{"compound": "Cu2As2SeS", "space_group": "Pmc21", "system": "1 + 1 superlattice", "method": "MACE-MPA-0 (machine-learned potential)", "V/N [Å3/atom]": 21.1}
{"compound": "Sc2Co2Al", "space_group": "Immm, #71", "method": "DFT-r2SCAN", "V/N [Å3/atom]": 15.9}
{"compound": "CaIr0.75Pt0.25O3", "space_group": "Cmcm, #63", "system": "chemically disordered alloy", "method": "DFT-r2SCAN", "V/N [Å3/atom]": 11.3}
{"compound": "niobium diarsenide (NbAs2)", "space_group": "C2/m, #12", "system": "-3% (100) biaxial strain", "method": "DFT-PBEsol", "V/N [Å3/atom]": 17.0, "experiment": "unstrained NbAs2 (C2/m): volume = 18.01 Å³/atom (295 K, diffraction)"}
{"compound": "La2Co2SiC", "space_group": "Immm, #71", "method": "DFT-r2SCAN", "V/N [Å3/atom]": 18.4}
{"compound": "Pb4GeSn3", "space_group": "Amm2, #38", "system": "-1.6% (010) biaxial strain", "method": "DFT-PBEsol", "V/N [Å3/atom]": 35.7}
{"compound": "CsKCl2F2", "space_group": "I4mm, #107", "method": "DFT-r2SCAN", "V/N [Å3/atom]": 25.8}
{"compound": "scheelite-type lead tungsten oxide", "space_group": "I4_1/a, #88", "method": "PET-OMat-S (machine-learned potential)", "V/N [Å3/atom]": 15.8, "experiment": "volume = 14.87 Å³/atom (1 K, diffraction)"}
{"compound": "NbIBr3Cl", "space_group": "P-1, #2", "method": "r2SCAN+rVV10", "V/N [Å3/atom]": 31.9}
{"compound": "Ni5O4(SO4)", "space_group": "R-3m, #166", "method": "r2SCAN+U", "V/N [Å3/atom]": 9.8}
{"compound": "Y3TaS7", "space_group": "Cmcm, #63", "method": "DFT-PBEsol", "V/N [Å3/atom]": 22.4}
{"compound": "V6Mn5Si", "space_group": "Immm", "method": "DFT-r2SCAN", "V/N [Å3/atom]": 13.3}
{"compound": "Nb4C3", "space_group": "R-3m, #166", "method": "DFT-HSE06", "V/N [Å3/atom]": 12.3}
{"compound": "MgHf2Ni4Al", "space_group": "P-3m1, #164", "system": "+1% (10-10) biaxial strain", "method": "MACE-MPA-0 (machine-learned potential)", "V/N [Å3/atom]": 15.1}
{"compound": "CaPdAu6", "space_group": "P4/mmm", "method": "DFT-r2SCAN", "V/N [Å3/atom]": 18.1}
{"compound": "TiCu2Al", "space_group": "Fm-3m", "system": "-3% uniaxial strain along [110]", "method": "PET-OMat-S (machine-learned potential)", "V/N [Å3/atom]": 13.5, "experiment": "unstrained TiCu2Al (Fm-3m): volume = 13.66 Å³/atom (diffraction)"}
{"compound": "Ti3AuIn2", "space_group": "P4/mmm, #123", "method": "DFT-r2SCAN", "V/N [Å3/atom]": 18.2}
{"compound": "NbV3Cr4", "space_group": "P4/mmm, #123", "method": "DFT-r2SCAN", "V/N [Å3/atom]": 13.5}
{"compound": "fluorite-type SnO2", "space_group": "Fm-3m", "method": "r2SCAN+rVV10", "V/N [Å3/atom]": 10.8, "experiment": "SnO2 (P42/mnm): volume = 11.92 Å³/atom (diffraction)"}
{"compound": "CaMgRh2O5", "space_group": "Cmcm, #63", "method": "DFT-r2SCAN", "V/N [Å3/atom]": 10.6}
{"compound": "YPd", "space_group": "Cmcm, #63", "method": "DFT-r2SCAN", "V/N [Å3/atom]": 22.3}
{"compound": "Ru3Ir", "space_group": "Pmmn, #59", "method": "DFT-PBEsol", "V/N [Å3/atom]": 13.5}
{"compound": "Rb3MoCl6", "space_group": "P-31c", "method": "r2SCAN+U+rVV10", "V/N [Å3/atom]": 35.1}
{"compound": "Tl3Ac3US8", "space_group": "R-3m", "method": "r2SCAN+rVV10", "V/N [Å3/atom]": 31.9}